DFT results

Task: estimate the HSE06 + spin-orbit coupling result for positive charge carriers (holes) in GeSb₂Se₄ in R3m, no. 160.
Answer: thermopower at 600 K for a doping level of 1e+18 cm⁻³ 47 μV/K, thermopower at 600 K for a doping level of 1e+19 cm⁻³ 148 μV/K, thermopower at 600 K for a doping level of 1e+20 cm⁻³ 135 μV/K and thermopower at 600 K for a doping level of 1e+21 cm⁻³ 46 μV/K

Q: What does r²SCAN give for SrMg₃Au intermetallic in P2₁/m, no. 11?
A: The G is 9.6 GPa, the elastic modulus is 26.5 GPa, the ν is 0.38, the crystal density is 4.64 g cm⁻³, the bulk modulus B is 36.8 GPa and the universal anisotropic index is 11.

Task: estimate the MACE-MPA-0+D3(BJ) (machine-learned potential) result for Sn₂As₂Se₅ in P3̄m1, no. 164.
Answer: atomic volume 24.0 Å³/atom

Q: What does LDA give for Zr3Al2 in P4/mbm (at 10 GPa)?
A: The density of states within about 0.2 eV of the Fermi energy is 0.883 states/eV per atom.

Q: What does r²SCAN give for Ca₂Cu₇Ga intermetallic in P4̄m2, no. 115?
A: The optical absorption per unit volume of a small spherical particle in water between 400 and 700 nm is 27 μm²/μm³ and the optical absorption per unit volume of a small spherical particle in water between 700 and 1350 nm is 2.7 μm²/μm³.

Q: What does r²SCAN give for Co₃Rh₂Ga₈ intermetallic in Cmmm, no. 65?
A: The spectral width of the indefinite-permittivity range is 0.00 eV and the mean interband ε″ (800–2500 nm) is 36.

Task: estimate the r²SCAN result for the (101̄0) surface plane of yttrium platinum arsenide (Y₂PtAs₂) in P6₃/mmc, no. 194.
Answer: E_vac − E_F 3.93 eV

Q: What does derived from r2SCAN, and from the RPA on the lowest face (on RPBE's orbitals, with r2SCAN's relaxation) give for OsSi in Pm-3m?
A: The product of shear modulus and interatomic spacing divided by the surface energy in the random phase approximation is 14.6.

Q: What does r2SCAN+rVV10 give for In2GeSb2Te7 in P-3m1?
A: The lowest ω_opt(Γ) (< 0 if imaginary) is -49.83 cm^-1.

Q: What does LDA give for lithium hydride in R3m, no. 160 (-3% biaxial strain in the (0001) plane)?
A: The atomic volume is 7.2 Å³/atom.
Experiment gives unstrained LiH (Fm-3m) a volume of 8.16 Å³/atom (diffraction).

Task: estimate the r²SCAN result for a neutral P-site vacancy in AlFeCa₂PO₃ in P4/nmm, no. 129 (P-rich).
Answer: formation energy E_f 3.49 eV

Task: estimate the r2SCAN+U result for cotunnite-type europium(II) chloride.
Answer: T_Curie 5.0 K, molecular-field ordering temperature 6.3 K, Curie–Weiss temperature 6.3 K, magnon bandwidth W 0.66 meV, spin-wave stiffness constant D 1.8 meV Å² and exchange stiffness 0.07 pJ/m
Measurements on it find a Curie temperature of 1.64 K and a Curie-Weiss temperature of 0 K (orthorhombic).